First-principles data

r²SCAN+rVV10 predicts that Ba2PI [R-3m, rhombohedral] has a calculated smallest direct gap of 1.45 eV.
Experiment gives CoAl (Pm-3m) at ambient pressure a band gap of 0 eV (metallic, no gap). revTPSS gives β-CoAl (at 2.5 GPa) a calculated energy gap of 0.00 eV.
r2SCAN predicts that IrOsO4 [I41md, tetragonal] (remark: the magnetic order is undecided) has a site magnetic moment (max.) of 0.35 μ_B, a magnetisation μ0M of 0.00 T, an abs(P(EF)) of 0.0 % and a lowest energy among non-FM spin configurations, referenced to FM of -3 meV per magnetic atom.
r²SCAN+rVV10 predicts that AgAu2I3 [Cmc21] has a ρ of 7.52 g/cm³, a decomposition energy ΔEd (compound minus competing phases) of 85 meV atom⁻¹ and a cohesion energy of 2.56 eV atom⁻¹.
r²SCAN+SOC gives TiMoC [P3m1, trigonal] a formation energy from the elements of -0.56 eV atom⁻¹.
PBE predicts that Ti3Os [Pm-3n, cubic] has a ρ of 8.77 g/cm³, a decomposition energy ΔEd (compound minus competing phases) of 49 meV atom⁻¹, a cohesion energy of 6.37 eV atom⁻¹ and a DOS(EF) of 1.18 per eV per atom.
In the lab, Ag3CuS2 (I41/amd) shows a density of 6.82 g/cm³ (jalpaite, measured density). r2SCAN gives jalpaite Ag3CuS2 a ρ of 6.81 g/cm³, a decomposition energy ΔEd (compound minus competing phases) of 29 meV atom⁻¹ and a cohesion energy of 3.20 eV atom⁻¹.
Measurements on unstrained SnO2 (P42/mnm) find an electron mass of 0.3 m_e (density-of-states). PBEsol gives rutile SnO2 [P42/mnm, tetragonal] (-1.5% biaxial strain in the (001) plane) an electron effective mass m* of 0.18 m0.
PBE gives BaCd2Sb2 [P-3m1, trigonal] an average volume per atom of 33.7 Å3/atom.
HSE06 predicts that Sr2(O2)F2 [C2/m, monoclinic] has a calculated energy gap of 5.43 eV.
r2SCAN gives CsKTe [Pbca, orthorhombic] a decomposition energy ΔEd (compound minus competing phases) of 26 meV atom⁻¹.
r2SCAN predicts that ThIr5 [P6/mmm, hexagonal] has a ρ of 18.75 g/cm³, a decomposition energy ΔEd (compound minus competing phases) of 29 meV atom⁻¹, a cohesion energy of 7.39 eV atom⁻¹ and a DOS(EF) of 0.99 per eV per atom.
r2SCAN gives TaNbIr2 [P4/mmm] a ρ of 17.26 g/cm³, a decomposition energy ΔEd (compound minus competing phases) of 16 meV atom⁻¹, a cohesion energy of 7.78 eV atom⁻¹ and a DOS(EF) of 0.71 per eV per atom.
In the lab, LuVO4 (I41/amd) shows a band gap of 3.8 eV (single crystal). r2SCAN gives zircon LuVO4 a calculated smallest direct gap of 3.32 eV.
Measurements on SrS (Fm-3m) at ambient pressure find a volume of 27.27 Å³/atom (diffraction). CHGNet 0.3.0 (machine-learned potential) predicts that rock-salt SrS [Fm-3m, cubic] (at 2 GPa) has an average volume per atom of 26.7 Å3/atom.
r2SCAN gives TlBi2CuS4 [P2/m, monoclinic] a formation energy from the elements of -0.40 eV atom⁻¹.
As measured, LiInSe2 (Pna21) has a static permittivity of 8.5 (orthorhombic). r2SCAN gives LiInSe2 [Pna21] a static relative permittivity of 8.1.
a learned potential, quasi-harmonic to first order, on a structure that the potential relaxed and DFT didn't gives Mg2CoMoO6 [R3, rhombohedral] a direction-averaged linear CTE at 300 K (MLIP) of 10.6 10⁻⁶/K, a mean linear thermal expansion coefficient from 300 to 1000 K predicted by a machine-learning potential of 12.1 10⁻⁶/K, an average Grüneisen parameter at 300 K from a machine-learning potential of 1.44, an αV KT (300 K, ML potential) of 4.27 MPa/K, a linear thermal expansion coefficient along the a axis at 300 K from a machine-learning potential of 10.5 10⁻⁶/K and a linear thermal expansivity parallel to b at T = 300 K (machine-learned force field) of 10.5 10⁻⁶/K.
r2SCAN gives BiMg2O2(PO4) [Pnma] (remark: without LO-TO splitting) a highest optical phonon frequency at Γ of 1148 1/cm.
r²SCAN+rVV10 predicts that PtSeS [P3m1] has a ρ of 8.55 g/cm³, a decomposition energy ΔEd (compound minus competing phases) of 11 meV atom⁻¹ and a cohesion energy of 4.37 eV atom⁻¹.
r2SCAN gives LiHgSeBr [Pmm2, orthorhombic] an electron effective mass m* of 0.23 m0.
G0W0@r²SCAN predicts that SnSeS [P63mc, hexagonal] has a smallest vertical quasi-particle gap at the G₀W₀ level with an r²SCAN reference of 1.99 eV and a lowest direct bandgap relative to the fundamental bandgap (one-shot GW from r2SCAN) of 0.34 eV.
r²SCAN+rVV10 gives RbTlAu2I4 [P2/m] an average volume per atom of 38.4 Å3/atom.
r²SCAN+SOC gives NbMo3N4 [P-6m2, hexagonal] a density of electronic states g(E) within roughly 0.2 eV on either side of the Fermi level of 0.331 states/eV per atom.
r2SCAN predicts that CaTiN2 [Pmmn, orthorhombic] has a ρ of 3.61 g/cm³ and a cohesion energy of 5.73 eV atom⁻¹.
HSEsol predicts that CdBrF [Pnma, orthorhombic] has a calculated smallest direct gap of 3.72 eV and a ρ of 5.12 g/cm³.
Experimentally, Ag (Fm-3m) has a density of 10.5 g/cm³ (bulk) and a = 4.09 Å (fcc, in calcined multiphase oxide composite powder, XRD Rietveld refinement). PBEsol gives Ag [Fm-3m] a ρ of 10.77 g/cm³, an average nearest-neighbor distance ⟨dNN⟩ of 2.865 Å, a lattice constant a of 4.052 Å and an average of the 12 shortest interatomic distances from the Ag site of 2.865 Å.
r2SCAN predicts that Ta2V3Co [P63/mmc] has a site magnetic moment (max.) of 1.00 μ_B, a magnetisation μ0M of 0.00 T, an abs(P(EF)) of 0.0 % and a lowest energy among non-FM spin configurations, referenced to FM of -23 meV per magnetic atom.
r²SCAN+rVV10 gives Li2CeBr2Cl4 [C2/m, monoclinic] (no spin) a formation energy from the elements of -2.04 eV atom⁻¹.
HSE06 predicts that LiAg2SbS3 [Cc, monoclinic] has a calculated smallest direct gap of 2.55 eV.
Experimentally, TiNI (Pmmn) has a volume of 20.68 Å³/atom (diffraction). HSE06+D3 predicts that FeOCl-type TiNI has an average volume per atom of 19.7 Å3/atom.
PBE+D3(BJ) predicts that an isolated sheet of 4H-SnS2 [P63mc, hexagonal] (3 layers) has a cleaving energy of 0.33 J/m2.